- Co2Ir [Cmcm, #63]: DFT (r2SCAN) bulk modulus 243 GPa
- ZrTi [Amm2]: DFT (r2SCAN) bulk modulus 103 GPa [measured: ZrTi (alloy, P63/mmc): bulk modulus 93.4 GPa (298 K, ultrasonic sound velocities)]
- GaCrMo2O8 [Cmm2, #35]: r2SCAN+U bulk modulus 232 GPa
- CaPdBN [P4/nmm]: SevenNet-l3i5 (machine-learned potential) bulk modulus 103 GPa
- molybdenum ditelluride (MoTe2) [C2/m, #12]: r2SCAN+rVV10 bulk modulus 38 GPa [measured: MoTe2 (P63/mmc): bulk modulus 39.4 GPa (by x-ray diffraction under pressure, on a powder)]
- Fe3GaGe2 [P6/mmm, #191]: DFT (r2SCAN) bulk modulus 128 GPa
- TaNb2SiC4 [P3m1, #156]: PET-OMat-S (machine-learned potential) bulk modulus 190 GPa
- PrNi4Cd [F-43m, #216]: DFT (r2SCAN) bulk modulus 133 GPa
- Zr2NbC2 [C2/m, #12]: DFT (r2SCAN) bulk modulus 183 GPa
- Ta7V6 [R-3m, #166]: DFT (r2SCAN) bulk modulus 208 GPa
- SrYPt2Ga2 [P-3m1, #164]: DFT (r2SCAN) bulk modulus 83 GPa
- Ta3Mo5 [Immm, #71]: DFT (r2SCAN) bulk modulus 249 GPa